DFT results

Calculations on chalcopyrite ZnSiAs2 (temperature: 300, grain: 20) with GGA-PBEsol yield a lattice thermal conductivity along the most conductive direction at room temperature from the Boltzmann transport equation with PBEsol of 20.04 W/m·K, an average κ_L at room temperature without isotope scattering (PBEsol, phonon BTE) of 19.80 W/m·K, a proportion of heat-carrying phonon scattering caused by 4-phonon interactions at room temperature (Peierls-Boltzmann equation, DFT-PBEsol) of 13.0 %, a thermal-conductivity-weighted median phonon mean free path Λ_50 at room temperature (Boltzmann transport, PBEsol) of 277.1 nm, a κ_lat (a axis, 300 K, PBEsol BTE) of 20.04 W/m·K and a lattice thermal conductivity along the b axis at room temperature from the Boltzmann transport equation with PBEsol of 20.04 W/m·K. When it is measured, the thermal conductivity is 14 W/(m K) (300 K).